DFT results

Within a learned potential, on a structure that the potential relaxed and DFT didn't, tetragonal Pd3ScH2 (space group No. 139) is found to have a MLIP-relaxed volume (no DFT relaxation) of 11.13 A^3/atom, an energy of formation ΔEf from a machine-learned interatomic potential at the geometry optimized with that potential rather than DFT of -0.591 eV/atom and a MLP-predicted formation energy with respect to competing phases for a structure relaxed by the MLP only, without DFT of 47 meV/atom. Within a learned potential, on a structure that the potential relaxed and DFT didn't, monoclinic Ca5Li2B2N6 (space group No. 10) is found to have a MLIP-relaxed volume (no DFT relaxation) of 13.54 A^3/atom, an energy of formation ΔEf from a machine-learned interatomic potential at the geometry optimized with that potential rather than DFT of -1.022 eV/atom and a MLP-predicted formation energy with respect to competing phases for a structure relaxed by the MLP only, without DFT of 61 meV/atom. rhombohedral Fe2CoBa3O9 (space group No. 160) was studied in a learned potential, on a structure that the potential relaxed and DFT didn't, where its MLIP-relaxed volume (no DFT relaxation) equals 12.77 A^3/atom, its energy of formation ΔEf from a machine-learned interatomic potential at the geometry optimized with that potential rather than DFT equals -2.182 eV/atom and its MLP-predicted formation energy with respect to competing phases for a structure relaxed by the MLP only, without DFT equals 11 meV/atom. Within a learned potential, on a structure that the potential relaxed and DFT didn't, cubic BiCa3O (space group No. 221) is found to have a MLIP-relaxed volume (no DFT relaxation) of 22.56 A^3/atom, an energy of formation ΔEf from a machine-learned interatomic potential at the geometry optimized with that potential rather than DFT of -1.670 eV/atom and a MLP-predicted formation energy with respect to competing phases for a structure relaxed by the MLP only, without DFT of 178 meV/atom. Within a learned potential, on a structure that the potential relaxed and DFT didn't, cubic NH6Ga (space group No. 198) is found to have a MLIP-relaxed volume (no DFT relaxation) of 10.48 A^3/atom, an energy of formation ΔEf from a machine-learned interatomic potential at the geometry optimized with that potential rather than DFT of -0.125 eV/atom and a MLP-predicted formation energy with respect to competing phases for a structure relaxed by the MLP only, without DFT of 56 meV/atom. Experimentally, BaGe2 (I41/amd) has a volume of 27.93 Å³/atom (diffraction). Within a learned potential, on a structure that the potential relaxed and DFT didn't, BaGe2 (space group Fd-3m) is found to have a MLIP-relaxed volume (no DFT relaxation) of 24.39 A^3/atom, an energy of formation ΔEf from a machine-learned interatomic potential at the geometry optimized with that potential rather than DFT of -0.383 eV/atom and a MLP-predicted formation energy with respect to competing phases for a structure relaxed by the MLP only, without DFT of 200 meV/atom. triclinic Li9Ge2 (space group No. 2) was studied in a learned potential, on a structure that the potential relaxed and DFT didn't, where its MLIP-relaxed volume (no DFT relaxation) equals 16.19 A^3/atom, its energy of formation ΔEf from a machine-learned interatomic potential at the geometry optimized with that potential rather than DFT equals -0.259 eV/atom and its MLP-predicted formation energy with respect to competing phases for a structure relaxed by the MLP only, without DFT equals 47 meV/atom. Within a learned potential, on a structure that the potential relaxed and DFT didn't, Ti6RhIn (space group Pm-3) is found to have a MLIP-relaxed volume (no DFT relaxation) of 16.74 A^3/atom, an energy of formation ΔEf from a machine-learned interatomic potential at the geometry optimized with that potential rather than DFT of -0.248 eV/atom and a MLP-predicted formation energy with respect to competing phases for a structure relaxed by the MLP only, without DFT of 76 meV/atom. triclinic Li4SbO5 (space group No. 2) was studied in a learned potential, on a structure that the potential relaxed and DFT didn't, where its MLIP-relaxed volume (no DFT relaxation) equals 9.99 A^3/atom, its energy of formation ΔEf from a machine-learned interatomic potential at the geometry optimized with that potential rather than DFT equals -1.960 eV/atom and its MLP-predicted formation energy with respect to competing phases for a structure relaxed by the MLP only, without DFT equals 71 meV/atom.